Computed values

1. titanium aluminium carbide 312 MAX phase: r²SCAN bulk modulus 168 GPa; vs observed: bulk modulus 165 GPa (sound velocities)
2. TiCoNiGe (titanium cobalt nickel germanide) (space group F-43m, No. 216): r²SCAN log moment slope with log volume 1.30, hydrostatic bulk modulus 183 GPa
3. Ca3Cu3Al8 (space group C2/m): r²SCAN unscreened plasma energy of free electrons 4.20 eV, least unscreened plasma energy over polarisations 3.50 eV, lowest plasmon 13.78 eV, plasmonic quality −ε1/ε2 at 633 nm 0.25, sunlight absorbed by an opaque piece 35 %, daylight through a 10 nm film 19 %
4. Nb3WMo4 (space group P4/mmm): HSE06 lowest optical phonon at the zone centre (negative if imaginary) 59.76 cm⁻¹
5. rocksalt scandium(III) nitride: r²SCAN density 4.30 g/cm³, energy above competing phases -280 meV/atom, cohesive energy 6.59 eV/atom; vs observed: density 4.21 g/cm³ (B1), cohesive energy 6.7 eV per atom (rock-salt)
6. Ag2SnTe3 (silver tin telluride) (space group Cc, No. 9): r2SCAN+rVV10 shear modulus 12.1 GPa, Young's modulus 33.0 GPa, Poisson ratio 0.36, density 6.05 g/cm³, hydrostatic bulk modulus 39.3 GPa, universal anisotropy index 1.2
7. Ag2ZrCl6 (space group R-3): r2SCAN+rVV10 shifted to the HSE06 gap onset of direct absorption at 1 per μm 4.08 eV, calculated onset above band gap 0.14 eV, onset of direct absorption at 10 per μm 4.13 eV, direct absorption at 589 nm 0.00 per μm, efficiency of an ideal solar cell 0.5 μm thick by direct absorption 0.0 %
8. Y2Ni4IrAs3 (yttrium nickel iridium arsenide) (space group P-4m2, No. 115): r²SCAN interband ε2 (0.5 eV) 77, interband ε2 (0.75 eV) 54, interband ε2 (1 eV) 31, interband ε2 (1.25 eV) 21, interband ε2 (1.5 eV) 22, interband ε2 (2 eV) 16
9. Zr6Pd7Al16 (space group Fm-3m): r²SCAN rms displacement along one axis at 0 K (Zr) 0.037 Å, rms displacement along one axis at 0 K (Pd) 0.036 Å, rms displacement along one axis at 0 K (Al) 0.050 Å
10. Zr6MnP2 (space group P-62m): r²SCAN nearest neighbours (Zr–Mn) 2.62 Å, nearest neighbours (Zr–P) 2.78 Å
11. Rh-Pt-Bi compound RhPt3Bi4 (space group P2/m, No. 10): r²SCAN mean Bader charge (Rh) -0.45 e, mean Bader charge (Pt) -0.71 e, mean Bader charge (Bi) 0.65 e
12. Nb-Ni-In compound Nb2Ni2In (space group P4/mbm, No. 127): r²SCAN permittivity at 633 nm (ε1) 6.0, permittivity at 633 nm (ε2) 29
13. strontium chloride hydroxide (space group P6_3mc, No. 186): r²SCAN (remark: signs depend on the cell's orientation) Pockels coefficient (r33) -2.80 pm/V, Pockels coefficient (r13) 0.46 pm/V, Pockels coefficient (r51) 0.21 pm/V
14. Na2LaBiTeS3 (space group Pm, No. 6): LDA (remark: doubtful) mean electron effective mass 0.30 m_e
15. CuNb4C2S4 (space group P3m1): r2SCAN+rVV10 states at the Fermi level 0.28 per eV per atom
16. Ba4NdIr3O12 (barium neodymium iridium oxide) (space group C2/m, No. 12), (11-1) facet: r²SCAN surface energy 0.94 J/m2
17. ReO3-type calcium zirconium hexafluoride, (001) plane strained biaxially by +2.4%, remaining dimensions unchanged: GLLB-SC calculated band gap 11.54 eV
18. Cu4GaTe5 (copper gallium telluride) (space group R3m, No. 160): r2SCAN+rVV10 interband ε2 (3 eV) 3.7, interband ε2 (5 eV) 12
19. In3Al3NP5 (space group P3m1, No. 156), uniaxial ε_[1-100] = +1.5%, ε_⊥ = 0: r²SCAN lowest optical phonon at the zone centre (negative if imaginary) 40.03 cm⁻¹
20. Ti-V-W compound TiV2W (space group Fm-3m, No. 225): r²SCAN elastic constant (C11) 264 GPa, elastic constant (C12) 111 GPa, elastic constant (C44) 56.9 GPa
21. a-Si33.33O66.67, C_Si center, ⟨…⟩ over sites: HSE06 (remark: this method failed its lab check; a learned potential made the glass; HSE06 spreads holes too much in silica) transition level above valence band (+1/0) 0.85 eV, transition level below conduction band (+1/0) 6.64 eV, transition level above valence band (-1/-2) 6.48 eV, transition level below conduction band (-1/-2) 1.01 eV, transition level above valence band (0/-2) 6.86 eV, transition level below conduction band (0/-2) 0.63 eV
22. olivine lithium nickel phosphate: HSEsol lattice constant a 9.941 Å, lattice constant b 5.790 Å, lattice constant c 4.637 Å; vs observed: a = 10.02 Å (olivine, orthorhombic Pnma, Pnma setting, on the paper's own axes)
23. Zr-Pd-Ga compound ZrPdGa2 (space group Pnma, No. 62), (110) facet: r²SCAN surface energy 1.63 J/m2
24. AgPd(CO3)2 (space group P-1): HSE06 calculated band gap 1.82 eV
25. CdSnO3 (space group Pnma): HSE06 calculated least direct gap 2.57 eV; vs observed: band gap 3.0 eV (powder)
26. Pd-Zn-Al compound Pd2Zn3Al (space group C2/c, No. 15): r²SCAN quadrupole coupling size (Al) 2.04 MHz, highest NQR line (Al) 0.605 MHz
27. HfZr3O8 (space group P1), +0.75% biaxial strain in the (001) plane: r²SCAN hole mass (harmonic mean over directions) 1.846 m_e, energy relative to the unstrained cell 1.585 meV/atom, mean in-plane stress, positive in tension 3.328 GPa
28. indium sulphide (space group R-3m, No. 166): r2SCAN+rVV10 formation energy -0.74 eV/atom; vs observed: In2S3 (I41/amd): formation enthalpy -82.8 kcal/mol (Knudsen mass spectrometry)
29. Mn2Ni2SiAs (space group P-6, No. 174): r²SCAN formation energy -0.47 eV/atom
30. Y2Te2S (space group Ibam): r2SCAN+rVV10 bulk over shear modulus 2.54, longitudinal sound speed 4.17 km/s, transverse sound speed 2.12 km/s, mean sound speed 2.38 km/s, Debye temperature 230 K, minimum lattice thermal conductivity 0.49 W/(m K)
31. Sr-Ca-Y compound SrCa2Y (space group P4/mmm, No. 123): r²SCAN log moment slope with log volume 0.56, hydrostatic bulk modulus 18.5 GPa
32. Yb-Au-Al compound Yb2Au3Al5 (space group Cmc2_1, No. 36): r²SCAN net magnetic moment 0.00 μB/atom